[HSE06] L21 MnPd2Sn: magnetic moment = 1.13 μB/atom; vs experiment: saturation moment per atom = 1.058 μB (saturation magnetisation)
[SevenNet-0 (machine-learned potential)] CdAs2 (space group No. 98): V/N = 26.2 Å³ per atom
[r2SCAN] Fe3Te (space group No. 59): shear modulus G = 24 GPa, elastic modulus = 60 GPa
[r²SCAN + SOC] CsNdTe2 (space group No. 166), n-type conduction: S at carrier concentration 1e+18 cm⁻³ and T = 600 K = -613 uV/K, S at carrier concentration 1e+19 cm⁻³ and T = 600 K = -416 uV/K, S at carrier concentration 1e+20 cm⁻³ and T = 600 K = -225 uV/K, S at carrier concentration 1e+21 cm⁻³ and T = 600 K = -79 uV/K
[r²SCAN+rVV10] Mg2Al2S5 (space group P-3m1), at 300 K: lattice thermal conductivity along the a axis = 15 W/(m·K), κ_lat (b axis) = 15 W/(m·K), κL along c = 1.5 W/(m·K)
[r2SCAN] ordered Mg0.5Zn0.5Ag (space group No. 225), paired Mg-on-Zn and Zn-on-Mg antisites, charge: 0: antisite pair formation energy (nearby sites) = 0.19 eV
[r2SCAN] AgHg2PO4 (space group No. 55): Fröhlich electron–LO-phonon coupling constant α for the conduction band = 1.64, electron Fröhlich polaron binding energy E_pol = 63.2 meV, electron large-polaron effective mass = 0.491 m_0, Fröhlich αh = 2.10, hole Fröhlich polaron binding energy E_pol = 81.7 meV, hole large-polaron effective mass = 0.913 m_0
[HSE06 + SOC] Sn5TeSe4 (space group C2/m), holes: S at carrier concentration 1e+18 cm⁻³ and T = 900 K = 6 uV/K, S at carrier concentration 1e+19 cm⁻³ and T = 900 K = 46 uV/K, S at carrier concentration 1e+20 cm⁻³ and T = 900 K = 157 uV/K, S at carrier concentration 1e+21 cm⁻³ and T = 900 K = 86 uV/K
[r2SCAN] Sc2Pd2Al (space group No. 15): electric field gradient Vzz at Sc = 1.65 ×10²¹ V/m², EFG asymmetry (Sc) = 0.60, Sc quadrupolar coupling constant CQ (absolute value) = 8.78 MHz, highest-frequency Sc NQR line = 1.81 MHz, electric field gradient Vzz at Pd = 13.1 ×10²¹ V/m², EFG asymmetry (Pd) = 0.44
[r2SCAN] La4Co2Zn3 (space group No. 10): 11 component of the elastic stiffness tensor in Voigt notation = 69.6 GPa, 12 component of the elastic stiffness tensor in Voigt notation = 32.7 GPa, 13 component of the elastic stiffness tensor in Voigt notation = 30.7 GPa, 22 component of the elastic stiffness tensor in Voigt notation = 75.1 GPa, 23 component of the elastic stiffness tensor in Voigt notation = 43.1 GPa, 33 component of the elastic stiffness tensor in Voigt notation = 83.6 GPa
[r2SCAN] GaRuO4 (space group No. 14), neutral O-site vacancy, Wyckoff 4e, x = 0.16, y = 0.19, z = 0.35, oxygen-rich growth conditions: formation energy without structural relaxation = 3.51 eV
[PET-OMAD-S (machine-learned potential)] Ruddlesden-Popper Ba2SnO4 (space group No. 139): bulk modulus = 104 GPa
[r²SCAN+rVV10 with HSE06 band edges] ScSb3Te6 (space group No. 166), Sc self-interstitial, at the chemical potential limit most favorable to the defect (remark: further charges may be stable): formation energy with the Fermi level at midgap = 1.63 eV
[r2SCAN] BaZrO3 (space group No. 140), ε_biax = +1.5% in the (001) plane (remark: doubtful): calculated minimum direct band gap = 3.599 eV; vs experiment: unstrained BaZrO3 (cubic perovskite, Pm-3m): smallest direct gap = 4.89 eV (UV-visible transmittance)
[vdW-DF2] Ca2PtO4 (space group No. 65), at a pressure of 3 GPa: calculated VBM–CBM gap = 1.43 eV
[PET-OMat-S (machine-learned potential)] TaNi (space group No. 63): lowest zone-center optical phonon frequency (negative if imaginary) = 95.93 cm-1
[r2SCAN] Sr3Si9B36C (space group No. 160): shear modulus G = 161 GPa, elastic modulus = 364 GPa
[HSE06] TaC (space group Cmcm): lowest zone-center optical phonon frequency (negative if imaginary) = 149.4 cm-1
[r²SCAN with HSE06 band edges] CuInHfS4 (space group Imma), N on S's site, site 8h at 0 0.01 0.25: (+1/−1) charge transition level above the VBM = 0.14 eV, (+1/−1) charge transition level below the CBM = 1.16 eV
[HSE06] LaCN2Cl (space group P21/m): calculated VBM–CBM gap = 4.70 eV
[r2SCAN] Li2BaFeAlAs3 (space group No. 59): V/N = 20.5 Å³ per atom
[r²SCAN+rVV10] Cd(0001) contact to BiOBr monolayer: energy per unit area to separate the interface into unrelaxed slabs = 0.324 J m⁻², vertical distance between the monolayer and the surface = 3.372 Å, work function Φ of the contact = 3.896 eV, shift of the vacuum level caused by the 2D overlayer = 0.506 eV
[r2SCAN] YScAu4 (space group No. 123): small-sphere absorption in water over the 400–700 nm range = 16 μm²/μm³, small-sphere absorption in water over the 700–1350 nm range = 6.0 μm²/μm³
[r²SCAN+rVV10 with dielectric-dependent hybrid r²SCAN band edges] AlGaAs2(100) [zincblende (110)]/AlP(110) heterointerface (remark: not checked against measurements): valence band step from the substrate to the film = 0.96 eV, conduction band step from the substrate to the film = 0.27 eV
[r²SCAN+rVV10] WS2/HfS3 heterobilayer: interlayer adhesion energy = 17.99 meV Å⁻², vertical distance between the layers = 3.359 Å, interface dipole = 0.03 eV
[r2SCAN] CaMgIn3 (space group No. 119): real part of the dielectric function at 633 nm = 0.33, imaginary permittivity ε″ at 633 nm = 31
[HSE06] CsBa(O2)2 (space group No. 141): calculated band gap in one spin channel = 5.60 eV
[r²SCAN+rVV10] KNaPt(CN)4·3H2O (space group No. 9): 46 component of the elastic stiffness tensor in Voigt notation = 1.8 GPa
[PBEsol] Fe6AlSnC2 (space group P4/mmm), P4/mmm order with 33% unlike pairs (remark: doubtful): magnetic moment = 0.13 μB/atom
[LDA] Mg2Cu3ZnS6 (space group No. 10): electronic density of states near the Fermi level (within about 0.4 eV) = 0.362 states/eV per atom
[r²SCAN+rVV10] Tl3La2PuTe6 (space group No. 12): ⟨q_Bader⟩(Tl) = 0.49 e, ⟨q_Bader⟩(La) = 1.72 e, ⟨q_Bader⟩(Pu) = 1.59 e, ⟨q_Bader⟩(Te) = -1.08 e
[r2SCAN] Sr2HoRuO6 (space group No. 14) (remark: 4f levels left out): calculated Eg (direct) = 1.27 eV